DFT results

Sc2GaN3 [I4/mmm], -3% uniaxial strain along [001] by PBEsol => bulk modulus K 220 GPa
TiS [P4/nmm] by CHGNet 0.3.0 (machine-learned potential) (remark: doubtful: it relaxed to a cell whose proportions differ from the given one's by over 8%) => bulk modulus K 46 GPa
cubic ordered KBr0.25Cl0.75 [Pm-3m, No. 221] by PET-OMAD-S (machine-learned potential) => bulk modulus K 17 GPa
cubic InCoAc2O6 [Fm-3m, No. 225], treated as non-magnetic by r2SCAN+U => bulk modulus K 184 GPa
monoclinic CuBaAgO4 [C2/m, No. 12] by r²SCAN => bulk modulus K 62 GPa
niningerite (magnesium sulphide), pressurized to 15 GPa by PBEsol => bulk modulus K 136 GPa; vs lab value: MgS (Fm-3m): bulk modulus 78.9 GPa (powder, high-pressure equation of state)
YSc2InN4 [Cmmm] by PBEsol => bulk modulus K 191 GPa
orthorhombic FeSi2 (iron disilicide) [Cmcm, No. 63] by r²SCAN => bulk modulus K 194 GPa; vs lab value: FeSi2 (Cmce): bulk modulus 243.5 GPa